Calculated properties

compound & symmetry & system & method & remark & result & experimental value \\
\hline
Pd$_{4}$ZrSb & Cmmm & - & r2SCAN & - & formation energy relative to the convex hull 56 meV/atom; cohesive energy E$_{c}$ 4.76 eV per atom; DOS at the Fermi level 0.37 per eV per atom; unrenormalised electronic heat capacity coefficient 5.28 mJ/(mol K²); mass per unit volume 10.53 g cm⁻³; formation energy per atom including spin-orbit coupling -0.644 eV per atom & - \\
eta-Fe$_{3}$Nb$_{3}$N & - & - & r2SCAN & - & constant-volume heat capacity at 50 K 25.2 J/(mol K); constant-volume heat capacity at 100 K 81.9 J/(mol K); constant-volume heat capacity at 200 K 133.7 J/(mol K); constant-volume heat capacity at 298 K 152.6 J/(mol K); constant-volume heat capacity at 600 K 168.0 J/(mol K); constant-volume heat capacity at 1000 K 172.2 J/(mol K) & - \\
MoHf$_{2}$C$_{3}$ & P$\bar{3}$m1 & - & r2SCAN & - & formation energy relative to the convex hull 79 meV/atom; cohesive energy E$_{c}$ 7.58 eV per atom; DOS at the Fermi level 0.21 per eV per atom; unrenormalised electronic heat capacity coefficient 3.00 mJ/(mol K²); mass per unit volume 11.6 g cm⁻³; formation energy per atom including spin-orbit coupling -0.708 eV per atom & - \\
InPd$_{7}$ & I4/mmm & +1% strain applied along the [100] axis & PBEsol+DMFT & - & Sommerfeld constant 21.992 mJ/(mol K²) & - \\
Au$_{2}$Al intermetallic & - & - & r2SCAN & - & relative formation volume -3.06 %; Δ$_{f}$H -92.04 kJ/mol; formation energy relative to competing phases -3.09 kJ/mol; Young modulus 102.600 GPa; B$_{0}$ 136.8 GPa; rigidity modulus 37.3 GPa & - \\
NiIrSe$_{4}$ & C2/m & 2D sheet, 1L & PBEsol+DMFT & - & Sommerfeld constant 6.630 mJ/(mol K²) & - \\
Al$_{0.5}$Y$_{0.5}$O$_{0.93}$N$_{0.38}$ glass & - & - & r²SCAN+rVV10 & a learned potential made the glass & vibrational entropy at 300 K 2.12 k_B per atom; energy of zero-point motion 75.3 meV/atom & - \\
niobium arsenide (NbAs) & I4$_{1}$md & - & PBEsol+DMFT & - & Sommerfeld constant 0.298 mJ/(mol K²) & Sommerfeld coefficient = 0.09 mJ/(mol K²) (below 7 K, by thermal relaxation calorimetry, on three single crystals together) \\
PNF$_{2}$ & Cmc2$_{1}$ & - & r²SCAN+rVV10 & - & vibrational entropy at 50 K 14.0 J/(mol K); vibrational entropy at 100 K 30.8 J/(mol K); vibrational entropy at 200 K 58.4 J/(mol K); vibrational entropy at 298 K 80.8 J/(mol K); vibrational entropy at 600 K 133.2 J/(mol K); vibrational entropy at 1000 K 178.8 J/(mol K) & - \\
PdZn$_{2}$O$_{4}$ & Imma & - & r2SCAN & - & constant-volume heat capacity at 50 K 18.9 J/(mol K); constant-volume heat capacity at 100 K 52.5 J/(mol K); constant-volume heat capacity at 200 K 105.0 J/(mol K); constant-volume heat capacity at 298 K 133.7 J/(mol K); constant-volume heat capacity at 600 K 162.4 J/(mol K); constant-volume heat capacity at 1000 K 170.1 J/(mol K) & - \\
GaMoHf & Imma & - & r2SCAN & - & formation energy relative to the convex hull 60 meV/atom; cohesive energy E$_{c}$ 5.31 eV per atom; DOS at the Fermi level 0.62 per eV per atom; unrenormalised electronic heat capacity coefficient 4.38 mJ/(mol K²); mass per unit volume 11.05 g cm⁻³; formation energy per atom including spin-orbit coupling -0.365 eV per atom & - \\
Sr2NF & R-3m & - & r2SCAN & - & lowest zone-centre optic mode frequency (negative when imaginary) 109.2 cm-1; α$_{V}$/3 (300 K) 19.55 ppm/K; linear thermal expansivity normal to the c-axis at 300 K 16.02 ppm/K; c-axis coefficient of thermal expansion (CTE) at 300 K 26.60 ppm/K; Grüneisen constant γ at 300 K 1.758; C$_{p}$ at 300 K 94.00 J/(mol K) & - \\
HfAuBa$_{2}$Se$_{5}$ & Cmc2$_{1}$ & - & r²SCAN+rVV10 & - & formation energy relative to the convex hull 77 meV/atom; cohesive energy E$_{c}$ 4.72 eV per atom; DOS at the Fermi level 0.18 per eV per atom; unrenormalised electronic heat capacity coefficient 3.96 mJ/(mol K²); mass per unit volume 6.90 g cm⁻³; formation energy per atom including spin-orbit coupling -1.561 eV per atom & - \\
LaSr$_{12}$Ba$_{3}$ & P4/mmm & - & r2SCAN & - & formation energy relative to the convex hull 34 meV/atom; cohesive energy E$_{c}$ 1.95 eV per atom; DOS at the Fermi level 1.09 per eV per atom; unrenormalised electronic heat capacity coefficient 41.0 mJ/(mol K²); mass per unit volume 2.92 g cm⁻³ & - \\
CuGa4 & Cmcm & - & r2SCAN & - & formation energy relative to the convex hull 64 meV/atom; cohesive energy E$_{c}$ 3.05 eV per atom; DOS at the Fermi level 0.34 per eV per atom; unrenormalised electronic heat capacity coefficient 4.00 mJ/(mol K²); mass per unit volume 6.71 g cm⁻³ & - \\
NiCoMo$_{2}$(100) surface & I4/mmm & 3.7-Å-thick slab & PBEsol+DMFT & - & Sommerfeld constant 11.428 mJ/(mol K²) & - \\
Ta$_{6}$S & P$\bar{1}$ & - & r2SCAN & - & formation energy relative to the convex hull 0.0 meV/atom; cohesive energy E$_{c}$ 7.56 eV per atom; DOS at the Fermi level 0.50 per eV per atom; unrenormalised electronic heat capacity coefficient 8.19 mJ/(mol K²); mass per unit volume 15.18 g cm⁻³; formation energy per atom including spin-orbit coupling -0.332 eV per atom & Ta6S (phase not stated): density = 15.18 g/cm³ (pycnometry) \\
InZn$_{3}$La$_{4}$ & R$\bar{3}$m & - & r2SCAN & - & formation energy relative to the convex hull 21 meV/atom; cohesive energy E$_{c}$ 3.22 eV per atom; DOS at the Fermi level 1.20 per eV per atom; unrenormalised electronic heat capacity coefficient 22.56 mJ/(mol K²); mass per unit volume 6.50 g cm⁻³ & - \\
Zn$_{8}$Au$_{2}$Pt & C2/m & - & r2SCAN & - & formation energy relative to the convex hull 32 meV/atom; cohesive energy E$_{c}$ 2.46 eV per atom; DOS at the Fermi level 0.28 per eV per atom; unrenormalised electronic heat capacity coefficient 7.4 mJ/(mol K²); mass per unit volume 10.86 g cm⁻³; formation energy per atom including spin-orbit coupling -0.250 eV per atom & - \\
Sr$_{5}$B$_{4}$TeO$_{14}$ & P4/mnc & - & r2SCAN & - & vibrational entropy at 50 K 53 J/(mol K); vibrational entropy at 100 K 151 J/(mol K); vibrational entropy at 200 K 334 J/(mol K); vibrational entropy at 298 K 482 J/(mol K); vibrational entropy at 600 K 811 J/(mol K); vibrational entropy at 1000 K 1090 J/(mol K) & - \\
Pd$_{12}$Ti$_{6}$Mg & R$\bar{3}$ & - & r2SCAN & - & formation energy relative to the convex hull 83 meV/atom; cohesive energy E$_{c}$ 4.72 eV per atom; DOS at the Fermi level 0.71 per eV per atom; unrenormalised electronic heat capacity coefficient 31.5 mJ/(mol K²); mass per unit volume 9.09 g cm⁻³ & - \\
Sr12Zn5In & Immm & - & r2SCAN & - & formation energy relative to the convex hull 26 meV/atom; cohesive energy E$_{c}$ 1.90 eV per atom; DOS at the Fermi level 0.69 per eV per atom; unrenormalised electronic heat capacity coefficient 29.3 mJ/(mol K²); mass per unit volume 3.58 g cm⁻³ & - \\
ZrV2Al5 & I4/mmm & - & r2SCAN & - & formation energy relative to the convex hull 51 meV/atom; cohesive energy E$_{c}$ 4.52 eV per atom; DOS at the Fermi level 0.57 per eV per atom; unrenormalised electronic heat capacity coefficient 10.80 mJ/(mol K²); mass per unit volume 4.33 g cm⁻³ & - \\
InIrDy & P$\bar{6}$2m & - & r2SCAN & 4f levels left out & formation energy relative to the convex hull 0.0 meV/atom; DOS at the Fermi level 0.60 per eV per atom; unrenormalised electronic heat capacity coefficient 4.26 mJ/(mol K²); mass per unit volume 12.33 g cm⁻³; formation energy per atom including spin-orbit coupling -0.836 eV per atom & - \\